compound; space group; system; theory; result; experiment
KH2N; P2_1/m, #11; -; DFT-r2SCAN; "lowest zone-center optical phonon frequency (negative if imaginary) 79.22 cm^-1; ε∞ (isotropic average) 2.544; mean long-wavelength refractive index 1.595"; -
Co6Mg2C; Fm-3m, #225; -; DFT-r2SCAN; "absorptive part of the interband relative permittivity at 0.5 eV 83; absorptive part of the interband relative permittivity at 0.75 eV 60; absorptive part of the interband relative permittivity at 1 eV 39; absorptive part of the interband relative permittivity at 1.25 eV 30; absorptive part of the interband relative permittivity at 1.5 eV 22; absorptive part of the interband relative permittivity at 2 eV 19"; -
molybdenite (MoS2); P6_3/mmc, #194; W_Mo–P_S complex; DFT-HSE06; spin magnetic moment in the -1 charge state 0 μB; -
Nb2Ca2O7; P-31m, #162; -; DFT-r2SCAN; mean atomic volume 19.4 Å^3/atom; Nb2Ca2O7 (Pna21): volume = 12.72 Å³/atom (diffraction)